First-principles data

## Mn5Si3-type pentatitanium trisilicide
RPBE results
C33: 256 GPa
C44: 89.4 GPa
C66: 82.2 GPa
experiment: C33 = 268 GPa (hexagonal Ti5Si3, 298 K), C44 = 93 GPa (hexagonal Ti5Si3, 298 K), C66 = 89.3 GPa (single crystal, rectangular parallelepiped resonance)

## chalcopyrite zinc germanium diarsenide
optB88-vdW results
C33: 92.9 GPa
C44: 48.3 GPa
C66: 47.3 GPa